Calculations on cubic Ta$_{2}$MoTc in Fm$\bar{3}$m with DFT-PBE yield a V/N of 16 A^3/atom.
Calculations on Pd (-1% biaxial strain in the (001) plane) with DFT-PBE yield a V/N of 15 A^3/atom. In experiments on unstrained Pd (Fm-3m), the volume is 14.71 Å³/atom (diffraction).
Calculations on Ta3NbC2 in P3m1 with DFT-PBEsol yield a V/N of 14 A^3/atom.
With DFT-r2SCAN, we obtain for M'-type DyTaO$_{4}$ a V/N of 12 A^3/atom. As measured, it has a volume of 12.36 Å³/atom (diffraction).
With DFT (LDA), we obtain for tetragonal MoW$_{2}$ in I4/mmm a V/N of 15 A^3/atom.
With r²SCAN+rVV10, we obtain for hexagonal SrPdP in P6$_{3}$/mmc a V/N of 22 A^3/atom.
With HSE06+D3, we obtain for chalcopyrite CuGaS$_{2}$ in I$\bar{4}$2d a V/N of 18 A^3/atom. Experiment gives it a volume of 18.75 Å³/atom (diffraction).
With LAK, we obtain for cubic AuZnAs in F$\bar{4}$3m a V/N of 20 A^3/atom.
With GFN1-xTB (tight binding), we obtain for zinc-blende AlP in F-43m (-3% biaxial strain in the (001) plane) a V/N of 21 A^3/atom.
Calculations on rhombohedral MgSc in R$\bar{3}$m with DFT (LDA) yield a V/N of 22 A^3/atom.
With DFT-r2SCAN, we obtain for Sc2CBr in P63/mmc a V/N of 17 A^3/atom.
Calculations on rhombohedral Ba$_{2}$N in R$\bar{3}$m with PET-OMAD-S (machine-learned potential) yield a V/N of 35 A^3/atom. When it is measured, the volume is 35.03 Å³/atom (293 K, diffraction).
Calculations on rhombohedral Ca$_{2}$ThAs$_{2}$Br$_{2}$ in R$\bar{3}$m with r²SCAN+rVV10 yield a V/N of 29 A^3/atom.
With PET-MAD-S 1.6 (machine-learned potential), we obtain for rhombohedral GaBP$_{2}$ in R3m a V/N of 16 A^3/atom.
Calculations on tetragonal Cs$_{2}$PdF$_{5}$ in P4/mmm with DFT-HSE06 yield a V/N of 23 A^3/atom.
With PET-OMAD-S (machine-learned potential), we obtain for La4P3Te in Pm-3m a V/N of 28 A^3/atom.